Computed values

Li8GeO6 in Cm, monoclinic; HSE06; enthalpy of formation: -1.95 eV per atom
hexagonal TiB2, pressure: 2.5 GPa; PET-OMAD-S (machine-learned potential); isotropic shear modulus μ (Hill approximation): 254.9 GPa; Hill Young's modulus EH: 572.8 GPa; C11: 658.4 GPa; C12: 73.51 GPa; C13: 96.25 GPa; C33: 458.0 GPa; vs observed: TiB2 (P6/mmm) at ambient pressure: Young's modulus = 548 GPa (polycrystal, 98.9% dense, micro-indentation at 3 N), C11 = 654.4 GPa (single crystal, 300 K), C12 = 48.98 GPa (single crystal, 300 K), C13 = 98.4 GPa (single crystal, 300 K, rectangular parallelepiped resonance), C33 = 440 GPa (single crystal); TiB2 (hexagonal, P6/mmm) at ambient pressure: shear modulus = 259 GPa (average shear modulus)
LaYAl2O6 in Pmc21; PBE; mass density: 5.78 g/cm3; energy relative to competing phases: 29 meV atom⁻¹; cohesive energy per atom: 6.67 eV per atom
KLi2In3As4 in I-4m2; r2SCAN; volume per atom: 25.5 Å³ per atom
rhombohedral BiI3 in R-3, rhombohedral, nanosheet, layer count 2; HSE06+D3(BJ); surface ionization potential: 6.96 eV; vs observed: BiI3 (R-3): surface ionisation energy = 6 eV (film, ultraviolet photoelectron spectroscopy)
hexagonal La2O3, -1.2% strain applied along the [0001] axis; PBEsol; lowest zone-centre optic mode frequency (negative when imaginary): 105.5 cm⁻¹; direction-averaged lattice contribution to the thermal conductivity at 300 K: 4.325 W/m·K; κL perpendicular to c at 300 K: 4.237 W/m·K; κL,c(300 K): 4.499 W/m·K; mean phonon thermal conductivity κph at 300 K, excluding phonon-isotope scattering: 4.326 W/m·K
TbNiGa2 in Cmcm, orthorhombic; PBE (remark: 4f moments left out); net magnetic moment μ: 0.00 μ_B/atom
HfBeZn in P-6m2, hexagonal; r2SCAN; enthalpy of formation: -0.22 eV per atom
ordered GaSb0.5P1.5 in I-4m2, tetragonal; PBEsol; density of states within about 0.2 eV of the Fermi energy: 0.440 states/eV per atom
willemite-II Si3N4 in I-43d, cubic; MACE-MPA-0 (machine-learned potential); lowest zone-centre optic mode frequency (negative when imaginary): 274.6 cm⁻¹
Zr5Al3B in P6_3/mcm, hexagonal, compare: mixture; LDA against the same mixture; energy above the competing phase assemblage in the local-density approximation: 67 meV atom⁻¹
Cs3KBeSe3 in P31c; HSE06; computed band gap: 3.10 eV
Ti2Co3Si in P6_3/mmc, hexagonal; PBEsol+DMFT at 600 K with a fixed double counting; minimum of the magnetic-ion character at the VBM and at the CBM (DMFT, 0 if gapless or if the gap is set by a wide band): 0.0 %
K2LiP in Cmcm, orthorhombic; r²SCAN+rVV10; enthalpy of formation: -0.51 eV per atom
SrAg2Br4 in I422, tetragonal; r²SCAN+rVV10 (remark: without LO-TO splitting); highest optical phonon frequency at Γ: 167 cm⁻¹
ScNi4Au in F-43m, cubic; r2SCAN (remark: the magnetic order is undecided); maximum on-site magnetic moment: 0.38 Bohr magnetons; spontaneous magnetization: 0.19 T; modulus of the electron spin polarization P(EF): 61 %; FM stabilisation energy against the most favourable competing order: 1 meV per magnetic atom
Mo2Te3S in Cm, no spin; r²SCAN+D4; computed band gap: 0.00 eV
Sr5Cr3Os3O17 in Cm, monoclinic; r2SCAN; maximum on-site magnetic moment: 2.23 Bohr magnetons; spontaneous magnetization: 0.00 T; modulus of the electron spin polarization P(EF): 0.0 %
B2 YIn (110) surface in Pm-3m, cubic; PBE; E_vac − EF: 3.64 eV
TiNiGe (100) surface in Pnma, orthorhombic, 12.4 Å thick layer; PET-MAD-S 1.6 (machine-learned potential); surface formation energy: 2.41 J m-2
CoTiO2(OH)3 in P1, triclinic, spin-unpolarized; r²SCAN+rVV10; volume per atom: 8.5 Å³ per atom
Ge2C in I4_1/amd, tetragonal; PET-OMAD-S (machine-learned potential); C44: 86.79 GPa; Voigt-Reuss-Hill Poisson ratio ν_VRH: 0.278; Vickers hardness (empirical model): 9.385 GPa
BeMoO4 in F-43m, cubic; r2SCAN; mass density: 2.369 g/cm3; mean distance to the closest neighbouring atom: 1.640 Å; lattice parameter along the a axis: 7.796 Å; ⟨dNN⟩ (Mo site, 4-fold coordination): 1.759 Å
Rb2Na3TlO4 in P2_1/m, monoclinic; r2SCAN; enthalpy of formation: -1.30 eV per atom